cubic Al3Ti2V11 in Pm-3m, double counting: fixed, bands: pbesol, kelvin: 600; PBEsol+DMFT at 600 K with a fixed double counting; magnetic-ion character at the poorer band edge in DMFT, set to 0 if gapless or if a wide band determines the gap: 0.00 %; electronic heat capacity coefficient by DMFT: 91 mJ/(mol K²)
orthorhombic AgGe3Y2 in Fmmm; r2SCAN; energy above the convex hull: 86 meV per atom; cohesive energy: 4.41 eV/atom; electronic DOS g(EF): 0.25 per eV per atom; unenhanced Sommerfeld coefficient γ: 3.60 mJ/(mol K²); density: 6.61 g/cm^3
monoclinic Ce2K3S6Sr in C2/m; r2SCAN+rVV10; energy above the convex hull: 0.0 meV per atom; cohesive energy: 4.73 eV/atom; electronic DOS g(EF): 0.90 per eV per atom; unenhanced Sommerfeld coefficient γ: 25.3 mJ/(mol K²); density: 3.38 g/cm^3
tetragonal AgPdTi in I4mm; r2SCAN; energy above the convex hull: 31 meV per atom; cohesive energy: 4.22 eV/atom; electronic DOS g(EF): 0.51 per eV per atom; unenhanced Sommerfeld coefficient γ: 3.63 mJ/(mol K²); density: 9.08 g/cm^3
Co3PdNi2 in P4/mmm, (101) surface, 4.9 Å film; PBEsol+DMFT; Sommerfeld coefficient γ: 229.50 mJ/(mol K²)
cubic Ba3Cl3P in Pm-3m; PET-OMAD-S (machine-learned potential); softest optical mode frequency at q = 0 (negative if unstable): 41.57 cm⁻¹; mean linear thermal expansivity at 300 K: 19.69 ppm/K; Grüneisen coefficient at a temperature of 300 K: 1.634; isobaric heat capacity at 300 K: 174.72 J/(mol K); entropy at 298.15 K: 317.17 J/(mol K)
rhombohedral Co3SiY2 in R-3m; r2SCAN; energy above the convex hull: 119 meV per atom; cohesive energy: 4.82 eV/atom; electronic DOS g(EF): 0.43 per eV per atom; unenhanced Sommerfeld coefficient γ: 6.12 mJ/(mol K²); density: 6.78 g/cm^3
monoclinic In3MgPd6 in P21/m; r2SCAN; energy above the convex hull: 44 meV per atom; cohesive energy: 3.93 eV/atom; electronic DOS g(EF): 0.33 per eV per atom; unenhanced Sommerfeld coefficient γ: 7.8 mJ/(mol K²); density: 10.12 g/cm^3
amorphous Al62Y38 oxide; r2SCAN+rVV10 (remark: a learned potential made the glass); S_vib(300 K): 1.98 k_B per atom; zero-point energy (ZPE): 79.0 meV per atom
triclinic PZn in P-1; r2SCAN; energy above the convex hull: 79 meV per atom; cohesive energy: 2.65 eV/atom; electronic DOS g(EF): 0.012 per eV per atom; unenhanced Sommerfeld coefficient γ: 0.06 mJ/(mol K²); density: 4.39 g/cm^3
Pt5Pd2Zn in I4/mmm, -2.4% biaxial strain in the (100) plane; PBEsol+DMFT; Sommerfeld coefficient γ: 15.800 mJ/(mol K²)
hexagonal Br3RbV in P63cm; r2SCAN+U+rVV10; vibrational entropy S_vib at T = 50 K: 47.0 J/(mol K); vibrational entropy S_vib at T = 100 K: 103.5 J/(mol K); vibrational entropy S_vib at T = 200 K: 178.5 J/(mol K); vibrational entropy S_vib at T = 298 K: 225.5 J/(mol K); vibrational entropy S_vib at T = 600 K: 311.5 J/(mol K); vibrational entropy S_vib at T = 1000 K: 374.5 J/(mol K)
monoclinic BaMg3Sn2 in C2/m; r2SCAN; vibrational entropy S_vib at T = 50 K: 34.8 J/(mol K); vibrational entropy S_vib at T = 100 K: 93.0 J/(mol K); vibrational entropy S_vib at T = 200 K: 178.2 J/(mol K); vibrational entropy S_vib at T = 298 K: 234.0 J/(mol K); vibrational entropy S_vib at T = 600 K: 336.0 J/(mol K); vibrational entropy S_vib at T = 1000 K: 411.6 J/(mol K)
tetragonal AgCl6CuRb2 in I4/mmm; r2SCAN+rVV10; energy above the convex hull: 0.0 meV per atom; cohesive energy: 3.09 eV/atom; electronic DOS g(EF): 0.18 per eV per atom; unenhanced Sommerfeld coefficient γ: 4.3 mJ/(mol K²); density: 3.78 g/cm^3
YNi3Si2 in P63/mmc; r2SCAN; energy above the convex hull: 34 meV per atom; cohesive energy: 5.31 eV/atom; electronic DOS g(EF): 0.58 per eV per atom; unenhanced Sommerfeld coefficient γ: 8.16 mJ/(mol K²); density: 6.26 g/cm^3
a-Zr0.56Hf0.37La0.07OxNy (N/(N+O) = 0.35); r2SCAN+rVV10 (remark: a learned potential made the glass); S_vib(300 K): 2.43 k_B per atom; zero-point energy (ZPE): 66.8 meV per atom
rhombohedral Ag4Br8Ca in R-3m; r2SCAN+rVV10; energy above the convex hull: 58 meV per atom; cohesive energy: 2.82 eV/atom; electronic DOS g(EF): 0.75 per eV per atom; unenhanced Sommerfeld coefficient γ: 22.9 mJ/(mol K²); density: 5.10 g/cm^3
rhombohedral AuK3Se2 in R-3c; r2SCAN+rVV10; vibrational entropy S_vib at T = 50 K: 51.0 J/(mol K); vibrational entropy S_vib at T = 100 K: 120.6 J/(mol K); vibrational entropy S_vib at T = 200 K: 212.4 J/(mol K); vibrational entropy S_vib at T = 298 K: 269.4 J/(mol K); vibrational entropy S_vib at T = 600 K: 372.6 J/(mol K); vibrational entropy S_vib at T = 1000 K: 448.8 J/(mol K)
a-Ge13Se87; r2SCAN+rVV10 (remark: a learned potential made the glass); S_vib(300 K): 5.17 k_B per atom; zero-point energy (ZPE): 26.1 meV per atom
a-Zn0.66Si0.26W0.08O1.42; r2SCAN+rVV10 (remark: a learned potential made the glass); S_vib(300 K): 2.49 k_B per atom; zero-point energy (ZPE): 74.7 meV per atom
orthorhombic Ca2CuIr2 in Immm; r2SCAN; energy above the convex hull: 1 meV per atom; cohesive energy: 4.87 eV/atom; electronic DOS g(EF): 0.34 per eV per atom; unenhanced Sommerfeld coefficient γ: 4.00 mJ/(mol K²); density: 8.74 g/cm^3; ΔHf (incl. SOC): -0.400 eV/atom
tetragonal AlIn2Ti3 in P4/mmm; r2SCAN; energy above the convex hull: 3 meV per atom; cohesive energy: 4.06 eV/atom; electronic DOS g(EF): 0.54 per eV per atom; unenhanced Sommerfeld coefficient γ: 7.68 mJ/(mol K²); density: 6.12 g/cm^3
orthorhombic Ge2TaVZr2 in Immm; PBEsol+DMFT; Sommerfeld coefficient γ: 8.502 mJ/(mol K²)
hexagonal iron monosulfide (FeS) in P63/mmc, with the lattice vectors of VS; PBEsol+DMFT; Sommerfeld coefficient γ: 84.64 mJ/(mol K²) [experiment: FeS (P4/nmm): Sommerfeld coefficient 5.1 mJ/(mol K²) (at a low temperature, from the heat capacity, on a single crystal)]
orthorhombic NiPdRhS4 in Imma; r2SCAN; energy above the convex hull: 39 meV per atom; cohesive energy: 4.20 eV/atom; electronic DOS g(EF): 0.47 per eV per atom; unenhanced Sommerfeld coefficient γ: 7.77 mJ/(mol K²); density: 5.64 g/cm^3
Ag2ZnIn in P4/mmm; r2SCAN; energy above the convex hull: 53 meV per atom; cohesive energy: 2.41 eV/atom; electronic DOS g(EF): 0.21 per eV per atom; unenhanced Sommerfeld coefficient γ: 1.96 mJ/(mol K²); density: 9.22 g/cm^3
orthorhombic BO4ScSr in Pnma, element: Sr; harmonic phonons in HSE06 (as a correction to r2SCAN's); HSE06 ratio of the top to the bottom of the first phonon gap (1 if gapless): 1.04; HSE06 zero-point energy: 84.3 meV per atom; vibrational contribution to the entropy at T = 298 K at the HSE06 level: 122.5 J/(mol K); CV (298 K, harmonic, HSE06): 121.1 J/(mol K); Sr phonon band center from HSE06: 150 cm⁻¹; Sr mean force constant ⟨F⟩ from HSE06: 140 N/m
Hg3CdSe4 in Pmn21; r2SCAN+rVV10; vibrational entropy S_vib at T = 50 K: 110.4 J/(mol K); vibrational entropy S_vib at T = 100 K: 201.6 J/(mol K); vibrational entropy S_vib at T = 200 K: 323.2 J/(mol K); vibrational entropy S_vib at T = 298 K: 399.2 J/(mol K); vibrational entropy S_vib at T = 600 K: 536.8 J/(mol K); vibrational entropy S_vib at T = 1000 K: 637.6 J/(mol K)
rhombohedral Bi2Ti3 in R-3m; PBEsol+DMFT; Sommerfeld coefficient γ: 8.750 mJ/(mol K²)
CuAl2O4 in Cm; r2SCAN; energy above the convex hull: 65 meV per atom; cohesive energy: 5.72 eV/atom; electronic DOS g(EF): 0.20 per eV per atom; unenhanced Sommerfeld coefficient γ: 3.22 mJ/(mol K²); density: 4.59 g/cm^3 [experiment: CuAl2O4 (spinel, Fd-3m): density 4.625 g/cm³ (X-ray density)]
orthorhombic IrMg8Pd2 in Immm; r2SCAN; energy above the convex hull: 26 meV per atom; cohesive energy: 3.04 eV/atom; electronic DOS g(EF): 0.36 per eV per atom; unenhanced Sommerfeld coefficient γ: 9.2 mJ/(mol K²); density: 5.02 g/cm^3; ΔHf (incl. SOC): -0.394 eV/atom
tetragonal Ni15Sn4Zr in P4/mmm; r2SCAN; energy above the convex hull: 10 meV per atom; cohesive energy: 4.61 eV/atom; electronic DOS g(EF): 0.42 per eV per atom; unenhanced Sommerfeld coefficient γ: 20.0 mJ/(mol K²); density: 9.54 g/cm^3; ΔHf (incl. SOC): -0.188 eV/atom